Calculated properties

r2SCAN predicts that Fe₅Co₃ in Pmmm, No. 47 (remark: metallic, and in good metals electrons carry most of the heat) has a B/G of 1.73, a longitudinal acoustic velocity of 6.54 km/s, a transverse sound velocity of 3.74 km/s, a mean acoustic wave velocity of 4.15 km/s, a characteristic Debye temperature Θ of 549 K and a theoretical minimum κ_L of 1.5 W m-1 K-1. r2SCAN gives CaY₂HfO₆ in R3, No. 146 a maximum longitudinal piezoelectric coefficient e_33* of 0.71 C m⁻², a highest longitudinal piezoelectric charge constant d of 4.0 pC/N, a maximum shear piezoelectric coefficient d of 3.8 pC/N, a hydrostatic d coefficient magnitude of 3.8 pC/N, a maximum longitudinal piezoelectric voltage coefficient of 30.0 mV m/N and a largest electromechanical coupling k_t² of 2.1 %. r²SCAN+rVV10 predicts that Fddd RuAl2(001) on Pnma TlAgTe(100), fit 2 has a work of separation of 1.28 J/m2, a shortest interfacial contact distance of 2.62 angstrom and an interfacial dipole energy of 0.839 eV. r2SCAN predicts that BaLu₂Se₄ in Pnma, No. 62 has a mean atomic volume of 27.9 Å³/atom. Experiment gives it a volume of 27.54 Å³/atom (293 K, diffraction). r2SCAN predicts that LaCuAgSi₂ in I4̄m2, No. 119 has an elastic modulus c11 of 179 GPa, an elastic modulus c12 of 57.4 GPa, an elastic modulus c13 of 73.6 GPa, an elastic modulus c33 of 175 GPa, an elastic modulus c44 of 80.0 GPa and an elastic modulus c66 of 56.4 GPa. HSE06 + spin-orbit coupling predicts that p-type transport in Zn₃SeS₂ in Cc, No. 9 has a maximum PF/τ at room temperature with a Seebeck coefficient of at least 100 μV/K in magnitude of 10 ×10¹⁰ W/(m K² s). r²SCAN+U gives Sr5Ti5O13 in P-1 an average electron effective mass of 1.20 m_0. HSE06 predicts that ordered Cd₀.₅Zn₀.₅O in Cmc2₁, No. 36 has a calculated electronic band gap of 1.35 eV. r2SCAN predicts that ScZrSi2 in Amm2 has a smallest silicon–silicon separation d_min of 2.45 angstrom, a shortest Sc–Si bond length of 2.74 angstrom and a shortest Zr–Si bond length of 2.74 angstrom. OFR2 gives CaYIr₂Ga in Imm2, No. 44 (under +1.5% shear between [001] and [100]) a N(E) within ~0.2 eV of E_F of 0.534 states/eV per atom, a strain energy E_s of 0.756 meV/atom and a τ of 0.717 GPa. rSCAN predicts that LuRu in Pm3̄m, No. 221 (at the lattice parameters of ScRu) has a N(E) within ~0.2 eV of E_F of 0.701 states/eV per atom and an average electron speed at the Fermi level of 6.586 10⁵ m/s. r²SCAN + spin-orbit coupling gives Cs₂HfW₃O₁₂ in C2, No. 5 a SOC-corrected r2SCAN band gap of 3.32 eV. As measured, CsHf0.5W1.5O6 (alloy, Fd-3m) has a band gap of 3.5 eV (diffuse reflectance). r2SCAN gives BaCuAl₂ in R3̄m, No. 166 an unsigned quadrupole coupling constant (QCC) of Cu of 9.18 MHz, a highest pure quadrupole resonance frequency of copper of 4.59 MHz, an electric field gradient V_zz at Al of 1.94 ×10²¹ V/m², a quadrupole asymmetry parameter for aluminum of 0.00, an unsigned quadrupole coupling constant (QCC) of Al of 6.88 MHz and a highest pure quadrupole resonance frequency of aluminum of 2.07 MHz. PET-OMat-S (machine-learned potential) predicts that FeNiF₆ in R3̄, No. 148 has a Voigt–Reuss–Hill shear modulus of 39.25 GPa, a Hill-averaged Young's modulus of 90.40 GPa, a C11 of 84.48 GPa, a C12 of -4.24 GPa, a C13 of 36.34 GPa and a C33 of 113.2 GPa. r2SCAN predicts that NaLi₂Sc₃S₆ in C2/m, No. 12 has a hole effective mass along a direction 23° from [101] of 0.52 m_0, an effective hole mass parallel to b of 0.53 m_0 and a hole effective mass along a direction 19° from [101̄] of 4.2 m_0. r²SCAN+rVV10 predicts that ordered Ba₀.₅Sr₀.₅RuSi in P4mm, No. 99 has a mean atoms-in-molecules (AIM) basin volume for Ba of 35.5 Å^3, a mean atoms-in-molecules (AIM) basin volume for Sr of 29.5 Å^3, a mean atoms-in-molecules (AIM) basin volume for Ru of 20.7 Å^3 and a mean atoms-in-molecules (AIM) basin volume for Si of 27.2 Å^3. SevenNet-l3i5 (machine-learned potential) gives Mo6C5 in C2/m (on the lattice of Nb6C5) a B_0 of 138 GPa. r2SCAN gives Ga₃AsS₃ in Cm, No. 8 an electron Fröhlich parameter α_e of 0.489, an e⁻ polaron binding energy of 16 meV, a polaron mass for electrons of 0.20 m_0, a hole Fröhlich coupling constant of 1.07, a hole-polaron binding energy E_b of 37 meV and a hole polaron effective mass of 0.92 m_0. WC gives MgZr₂Cu in P4mm, No. 99 a N(E) within ~0.2 eV of E_F of 0.691 states/eV per atom and an average electron speed at the Fermi level of 3.516 10⁵ m/s. r2SCAN predicts that Sr₂MgCrN₄ in Pmmn, No. 59 has a density-of-states mass of conduction electrons of 2.1 m_0, an effective density of states in the conduction band at room temperature of 7.4e+19 cm⁻³, an energy difference between the first and second conduction bands of 0.69 eV, a hole effective mass of 2.1 m_0, a hole density-of-states effective mass of 2.1 m_0 and an effective valence band density of states (300 K) of 7.6e+19 cm⁻³. r²SCAN+U gives Mn₂Pt₂O₇ in Fd3̄m, No. 227 (600 K) a median heat-carrier MFP of 18 nm, a κ-weighted median phonon speed of 3.4 km/s and a median lifetime of the phonons responsible for heat conduction of 4.2 ps. r²SCAN + spin-orbit coupling predicts that C₂₁H₁₆O in P1̄, No. 2 has a SOC-corrected r2SCAN band gap of 2.82 eV. r²SCAN+rVV10 gives Cs₃Nb₂OCl₁₀ in I4/mmm, No. 139 a mean atoms-in-molecules (AIM) basin volume for Cs of 36.2 Å^3, a mean atoms-in-molecules (AIM) basin volume for Nb of 11.0 Å^3, a mean atoms-in-molecules (AIM) basin volume for O of 15.0 Å^3 and a mean atoms-in-molecules (AIM) basin volume for Cl of 31.8 Å^3. r2SCAN gives BaZnSn in P6₃/mmc, No. 194 a temperature coefficient of resistivity at room temperature of 0.35 % per K, a volume resistivity at 77 K of 15 μΩ cm, a lowest 8 nm nanowire resistivity among the three axes at room temperature of 130 μΩ cm, an electronic mean free path λ at room temperature weighted by contribution to the current of 14 nm, a transport relaxation time τ_tr (Drude model, 300 K) of 27 fs and a Wiedemann–Franz estimate of κ_e at room temperature of 9.7 W m-1 K-1. HSE06 gives ZnHfN₂ in I4₁/amd, No. 141 a high-frequency dielectric constant of 7.79, a refractive index of 2.79, an optical birefringence of 0.055, a normal-incidence reflectance below the band gap of 0.223 and an electronic polarizability of 7.51 Å³ per formula unit. r2SCAN gives Rb₃AgO₃ in P1̄, No. 2 an electron effective mass at 11° from [011̄] of 5.6 m_0 and an electron effective mass at 9° from [11̄0] of 29 m_0. r²SCAN with HSE06 band edges predicts that a V_O center in T-yttrium tantalate (remark: further charges may be stable) has a FWHM at room temperature of the luminescence from hole capture by a centre of charge +1 of 0.70 eV. r2SCAN gives Ca2Pd5Ge2 in P4/mmm an unscreened Drude plasma frequency ħω_p of 4.42 eV, a lowest unscreened intraband plasma energy over electric-field directions of 4.35 eV, an energy of the lowest-lying plasmon of 10.96 eV, a LSPR quality factor −ε′/ε″ (λ = 633 nm) of 0.47, a solar absorptance of an opaque sample of 36 % and a fraction of daylight transmitted by a 10-nm-thick film of 29 %. r2SCAN gives Ti₈NiCu₃ in P4/mmm, No. 123 a partial DOS of Ti 3d states at E_F per eV and Ti atom of 0.48, a partial DOS of Ni 3d states at E_F per eV and Ni atom of 0.53 and a partial DOS of Cu 3d states at E_F per eV and Cu atom of 0.068. revTPSS predicts that CaSiTeO₆ in P312, No. 149 has a mean atomic volume of 12.0 Å³/atom. r2SCAN gives the (011̄14) BaNb₂O₃(PO₄)₂ surface in R3̄c, No. 167 (O termination above a half-occupied layer of O and O, from the bulk band edges) a conduction band minimum below the vacuum level of 5.14 eV. r²SCAN+rVV10 predicts that 1T-tantalum diselenide has a Bader partial charge averaged over Ta sites of 1.71 e and a Bader partial charge averaged over Se sites of -0.86 e.